Simulation summary

| formula | symmetry | observed | theory | result |
|---|---|---|---|---|
| orthorhombic KLi2As | Pmmn | - | HSE06 hybrid DFT | computed smallest valence-to-conduction band separation at the same k-point 1.37 eV; computed fundamental gap including spin–orbit effects 1.36 eV |
| tetragonal CrSnSbO6 | P42nm | - | HSE06 hybrid DFT | computed smallest valence-to-conduction band separation at the same k-point 3.75 eV; computed fundamental gap including spin–orbit effects 3.58 eV |
| SiC | P3m1 | SiC (3C): band gap = 2.3 eV (indirect; same value listed for 0 K and room temperature); SiC (3C, F-43m): smallest direct gap = 6.0 eV (298 K) | HSE06 hybrid DFT | computed smallest valence-to-conduction band separation at the same k-point 3.86 eV; computed fundamental gap including spin–orbit effects 2.63 eV |
| cubic Na6NiF8 | Fm-3m | - | HSE06 hybrid DFT | computed smallest valence-to-conduction band separation at the same k-point 6.52 eV |
| triclinic Ba2CoF6 | P-1 | - | r2SCAN+U | computed smallest valence-to-conduction band separation at the same k-point 3.87 eV |
| orthorhombic CaYCuTe2S | Cmcm | - | HSE06 hybrid DFT | computed smallest valence-to-conduction band separation at the same k-point 1.65 eV; computed fundamental gap including spin–orbit effects 0.96 eV; computed direct band gap with SOC 1.46 eV |
| rhombohedral RbYbO2 | R-3m | - | HSE06 hybrid DFT | computed smallest valence-to-conduction band separation at the same k-point 4.90 eV |
| triclinic C24H34O14 | P-1 | - | HSE06 hybrid DFT | computed smallest valence-to-conduction band separation at the same k-point 5.04 eV; computed fundamental gap including spin–orbit effects 5.01 eV |
| TlV2O4(IO3)3 | Ima2 | - | HSE06 hybrid DFT | computed smallest valence-to-conduction band separation at the same k-point 2.77 eV; computed fundamental gap including spin–orbit effects 2.75 eV; computed direct band gap with SOC 2.75 eV |
| VO2(M2) | C2/m | band gap = 0.6 eV (give or take 0.1, in a phase that strain holds, at an unstated temperature, by infrared spectroscopy and ellipsometry, on a twinned crystal) | GW (G0W0 from HSE06) | computed smallest valence-to-conduction band separation at the same k-point 2.06 eV; computed fundamental gap including spin–orbit effects 1.75 eV; magnitude of the valence-band-edge exchange splitting 0.79 eV; absolute energy difference between the majority- and minority-spin CBMs 0.72 eV; quasiparticle weight at the valence band maximum 0.73; CBM quasiparticle weight Z 0.73 |
| triclinic RbCl2F7 | P-1 | - | HSE06 hybrid DFT | computed smallest valence-to-conduction band separation at the same k-point 4.86 eV; computed fundamental gap including spin–orbit effects 4.84 eV |
| rhombohedral PbBi6Te10 | R-3m | - | HSE06 hybrid DFT | computed smallest valence-to-conduction band separation at the same k-point 0.85 eV; computed fundamental gap including spin–orbit effects 0.09 eV |
| triclinic KScHBP2O9 | P-1 | - | HSE06 hybrid DFT | computed smallest valence-to-conduction band separation at the same k-point 7.13 eV; computed fundamental gap including spin–orbit effects 7.11 eV |
| tetragonal In2GeS | I-42d | - | HSE06 hybrid DFT | computed smallest valence-to-conduction band separation at the same k-point 0.69 eV; computed fundamental gap including spin–orbit effects 0.67 eV |
| Cs2CaHgCl6 | Fm-3m | - | HSE06 hybrid DFT | computed smallest valence-to-conduction band separation at the same k-point 4.33 eV; computed fundamental gap including spin–orbit effects 4.00 eV; computed direct band gap with SOC 4.30 eV |
| Ag2GaBO4 | Pc | - | HSE06 hybrid DFT | computed smallest valence-to-conduction band separation at the same k-point 2.34 eV; computed fundamental gap including spin–orbit effects 2.14 eV |
| monoclinic TlSc(SO4)2 | C2/m | - | HSE06 hybrid DFT | computed smallest valence-to-conduction band separation at the same k-point 6.46 eV; computed fundamental gap including spin–orbit effects 6.33 eV; computed direct band gap with SOC 6.45 eV |
| monoclinic Ba2LaAg5Se6 | C2/m | - | HSE06 hybrid DFT | computed smallest valence-to-conduction band separation at the same k-point 2.13 eV; computed fundamental gap including spin–orbit effects 1.94 eV |
| trigonal NiPdCl6 | P-31c | - | HSE06 hybrid DFT | computed smallest valence-to-conduction band separation at the same k-point 2.48 eV |
| cubic CsAl2Br6F | Pa-3 | - | r2SCAN meta-GGA | computed smallest valence-to-conduction band separation at the same k-point 5.11 eV |
| SrAg2SnS4 | I222 | - | HSE06 hybrid DFT | computed smallest valence-to-conduction band separation at the same k-point 1.85 eV; computed fundamental gap including spin–orbit effects 1.11 eV; computed direct band gap with SOC 1.84 eV |
| triclinic CuZn3InS5 | P1 | - | HSE06 hybrid DFT | computed smallest valence-to-conduction band separation at the same k-point 2.18 eV |
| orthorhombic Co2RhS4 | Imma | - | HSE06 hybrid DFT | computed smallest valence-to-conduction band separation at the same k-point 1.51 eV |
| triclinic C12H9ClN2S | P-1 | - | HSE06 hybrid DFT | computed smallest valence-to-conduction band separation at the same k-point 3.81 eV; computed fundamental gap including spin–orbit effects 3.73 eV |
| C2H7NO3S | P21/c | - | HSE06 hybrid DFT | computed smallest valence-to-conduction band separation at the same k-point 7.87 eV; computed fundamental gap including spin–orbit effects 7.83 eV |
| monoclinic AgHP2O6 | C2/c | - | HSE06 hybrid DFT | computed smallest valence-to-conduction band separation at the same k-point 4.33 eV; computed fundamental gap including spin–orbit effects 4.01 eV |
| orthorhombic ZnSb | Pbca | band gap = 0.5 eV (orthorhombic, indirect) | HSE06 hybrid DFT | computed smallest valence-to-conduction band separation at the same k-point 0.68 eV; computed fundamental gap including spin–orbit effects 0.44 eV; computed direct band gap with SOC 0.57 eV |
| hexagonal AlPO4 | P6222 | AlPO4 (phase not stated): optical gap = 8.1 eV | HSE06 hybrid DFT | computed smallest valence-to-conduction band separation at the same k-point 7.44 eV; computed fundamental gap including spin–orbit effects 7.41 eV |
| CaSnO3 | Pnma | band gap = 4.4 eV (powder, diffuse reflectance), density = 5.572 g/cm³ (perovskite type, X-ray cell volume) | HSE06 hybrid DFT | computed smallest valence-to-conduction band separation at the same k-point 4.33 eV; computed fundamental gap including spin–orbit effects 4.23 eV; D_calc 5.57 g cm⁻³; E_hull (compound itself excluded from the hull) -9 meV per atom |
| monoclinic AgUBr6 | C2 | - | r2SCAN+rVV10 | computed smallest valence-to-conduction band separation at the same k-point 1.42 eV; computed fundamental gap including spin–orbit effects 1.26 eV |
| orthorhombic CsTl2SrCl5 | Immm | - | r2SCAN+rVV10 | computed smallest valence-to-conduction band separation at the same k-point 4.48 eV; computed fundamental gap including spin–orbit effects 4.08 eV |
| monoclinic BaGaTaO5 | C2/c | - | HSE06 hybrid DFT | computed smallest valence-to-conduction band separation at the same k-point 5.11 eV; computed fundamental gap including spin–orbit effects 5.01 eV; computed direct band gap with SOC 5.08 eV |